| Formula | Space group | Functional | Cell volume per atom [Å^3/atom] | measured |
|---|---|---|---|---|
| Be | P6_3/mmc | PET-OMAD-S (machine-learned potential) | 8 | volume = 8.11 Å³/atom (diffraction) |
| K6ZnS4 | P6_3mc | r²SCAN | 29 | - |
| BaAu2(SO4)2 | Ccce | r²SCAN+rVV10 | 15 | - |
| trigonal Te | - | CHGNet 0.3.0+D3(BJ) (machine-learned potential) | 34 | volume = 33.99 Å³/atom (diffraction) |
| theta-TaN | - | GGA-PBEsol | 11 | volume = 10.78 Å³/atom (diffraction) |
| TiRh2 | Pnma | r²SCAN | 14 | - |
| CaMgS2 | P63mc | r²SCANh | 24 | - |
| pyrite-type OsS2 | Pa-3 | GGA-PBE | 15 | volume = 14.79 Å³/atom (diffraction) |
| RhTe | Pm-3m | GGA-PBEsol | 18 | RhTe (P63/mmc): volume = 19.51 Å³/atom (diffraction) |
| KScTe2 | R3m | r²SCAN+rVV10 | 32 | - |
| rock salt TiC | - | GGA-PBE | 10 | volume = 10.13 Å³/atom (diffraction) |
| HgVO3 | P-1 | r²SCAN+rVV10 | 14 | - |
| TaNb2CN2 | P-6m2 | PET-MAD-S 1.6 (machine-learned potential) | 11 | - |
| Cs2CaICl3 | Cmcm | r²SCAN+rVV10 | 37 | - |
| luzonite Cu3AsS4 | - | r²SCAN | 18 | Cu3AsS4 (Pmn21): volume = 18.37 Å³/atom (diffraction) |
| K3SbTe3 | R3m | r²SCAN+rVV10 | 38 | K3SbTe3 (P213): volume = 40.09 Å³/atom (diffraction) |